First-principles data

With r2SCAN+rVV10, harmonic, we obtain for AlAs [Pbam] a r2SCAN frequency of the lowest optical mode at Γ (negative values denote imaginary frequencies) of 39 1/cm, a r2SCAN frequency of the highest-lying Γ phonon before the LO-TO correction of 394 1/cm, a DFT (r2SCAN) frequency of the lowest-lying period-doubling lattice mode (imaginary taken as negative) of 32 1/cm, a largest-magnitude imaginary frequency in the r2SCAN phonon spectrum (shown as negative, 0 if none) of 0 1/cm, a max. phonon freq. (r2SCAN) of 409 1/cm and a r2SCAN phonon frequency averaged over all modes of 238 1/cm. Measurements on AlAs (zinc blende, F-43m) find a highest zone-centre phonon of 363 cm⁻¹ (Raman).
With r2SCAN, harmonic, we obtain for hexagonal CCaO₃ [P6₃/mmc, hexagonal] a r2SCAN frequency of the lowest optical mode at Γ (negative values denote imaginary frequencies) of -83 1/cm, a r2SCAN frequency of the highest-lying Γ phonon before the LO-TO correction of 1422 1/cm, a DFT (r2SCAN) frequency of the lowest-lying period-doubling lattice mode (imaginary taken as negative) of -72 1/cm, a largest-magnitude imaginary frequency in the r2SCAN phonon spectrum (shown as negative, 0 if none) of -83 1/cm and a max. phonon freq. (r2SCAN) of 1586 1/cm. Measurements on CCaO3 (Pnma) find a highest zone-centre phonon of 1575 cm⁻¹ (298 K, Raman spectroscopy).
Calculations on K6PbSe4 [P63mc] with r2SCAN+rVV10, harmonic yield a r2SCAN frequency of the lowest optical mode at Γ (negative values denote imaginary frequencies) of 35 1/cm, a r2SCAN frequency of the highest-lying Γ phonon before the LO-TO correction of 165 1/cm, a DFT (r2SCAN) frequency of the lowest-lying period-doubling lattice mode (imaginary taken as negative) of 17 1/cm, a largest-magnitude imaginary frequency in the r2SCAN phonon spectrum (shown as negative, 0 if none) of 0 1/cm, a max. phonon freq. (r2SCAN) of 188 1/cm and a r2SCAN phonon frequency averaged over all modes of 96 1/cm.
Calculations on trigonal B₁₈K₅RbSi₆ [P3m1, trigonal] with r2SCAN, harmonic yield a r2SCAN frequency of the lowest optical mode at Γ (negative values denote imaginary frequencies) of 90 1/cm, a r2SCAN frequency of the highest-lying Γ phonon before the LO-TO correction of 1031 1/cm, a DFT (r2SCAN) frequency of the lowest-lying period-doubling lattice mode (imaginary taken as negative) of 49 1/cm, a largest-magnitude imaginary frequency in the r2SCAN phonon spectrum (shown as negative, 0 if none) of 0 1/cm, a max. phonon freq. (r2SCAN) of 1031 1/cm and a r2SCAN phonon frequency averaged over all modes of 493 1/cm.
Calculations on trigonal Ag₅B₂Zr₂ [P-3m1, trigonal] (element: Ag) with r2SCAN, harmonic yield a r2SCAN frequency of the lowest optical mode at Γ (negative values denote imaginary frequencies) of 39 1/cm, a r2SCAN frequency of the highest-lying Γ phonon before the LO-TO correction of 837 1/cm, a DFT (r2SCAN) frequency of the lowest-lying period-doubling lattice mode (imaginary taken as negative) of 20 1/cm, a largest-magnitude imaginary frequency in the r2SCAN phonon spectrum (shown as negative, 0 if none) of 0 1/cm, a max. phonon freq. (r2SCAN) of 837 1/cm and a r2SCAN phonon frequency averaged over all modes of 235 1/cm.
With r2SCAN, harmonic, we obtain for tetragonal BN₃Sr₃ [P4/mmm, tetragonal] a r2SCAN frequency of the lowest optical mode at Γ (negative values denote imaginary frequencies) of 71 1/cm, a r2SCAN frequency of the highest-lying Γ phonon before the LO-TO correction of 1697 1/cm, a DFT (r2SCAN) frequency of the lowest-lying period-doubling lattice mode (imaginary taken as negative) of 13 1/cm, a largest-magnitude imaginary frequency in the r2SCAN phonon spectrum (shown as negative, 0 if none) of 0 1/cm, a max. phonon freq. (r2SCAN) of 1740 1/cm and a r2SCAN phonon frequency averaged over all modes of 347 1/cm.